Computed values

Within HSE06, Al2AsBi (I-42d) is found to have a calculated minimum vertical band gap of 1.322 eV. trigonal CsRbLiInH6 (P3m1) (+0.8% biaxial strain parallel to (0001)) was studied in HISS+SOC, where its calculated minimum vertical band gap equals 3.046 eV. Within HSE06, Zn2SnSiO6 (R3) (+3.6% biaxial strain in the (11-20) plane) is found to have a calculated minimum vertical band gap of 3.425 eV. a monoclinic CsI4(001) slab (P21/c) (film 5.1 angstroms in thickness) was studied in HSE06, where its calculated minimum vertical band gap equals 2.897 eV. Within r²SCANh, CdGeI4 (C2/m) (at 2 GPa) is found to have a calculated minimum vertical band gap of 2.768 eV. tetragonal AgAlSiTe4 (I-4) (+0.8% axial strain in the [001] direction) was studied in LAK, where its calculated minimum vertical band gap equals 2.073 eV. Within HSE06, rhombohedral ordered In0.25Sc0.75N (R3m) (+3.6% biaxial strain parallel to (0001)) is found to have a calculated minimum vertical band gap of 2.696 eV. Within GW (G0W0@r²SCAN), monoclinic Sc2SSeTe (P21/m) is found to have a calculated minimum vertical band gap of 1.774 eV. Within HSE06, tetragonal YScIn2N4 (P4mm) (+2% biaxial strain parallel to (001)) is found to have a calculated minimum vertical band gap of 1.766 eV, a strain energy Es of 8.781 meV atom⁻¹ and a mean in-plane stress σ∥ (positive = tensile) of 5.260 GPa. trigonal RbPtO6Br (P312) was studied in r²SCAN+D3(BJ)-ATM, where its calculated minimum vertical band gap equals 1.868 eV. tetragonal RbInS2 (I-4m2) (lattice parameters set to KInS2 values) was studied in PBEsol, where its calculated minimum vertical band gap equals 1.796 eV. Within GW (G0W0@LDA), B1 aluminium nitride is found to have a calculated minimum vertical band gap of 7.433 eV. As measured, AlN (F-43m) has a smallest direct gap of 5.93 eV (film, spectroscopic ellipsometry). Within DD-RSH-CAM+SOC, CaPb3Se4 (Cmmm) is found to have a calculated minimum vertical band gap of 0.335 eV. rhombohedral C4Cl3CoO4Si (R3) (under 3 GPa) was studied in PBEsol0, where its calculated minimum vertical band gap equals 6.055 eV. trigonal YScCu2O4 (P-3m1) (-2.4% biaxial strain parallel to (0001)) was studied in B3PW91, where its calculated minimum vertical band gap equals 4.211 eV. PbZn5S4Te2 (R3) was studied in HSE06, where its calculated minimum vertical band gap equals 2.985 eV and its median ħω of optical transitions equals 6.040 eV.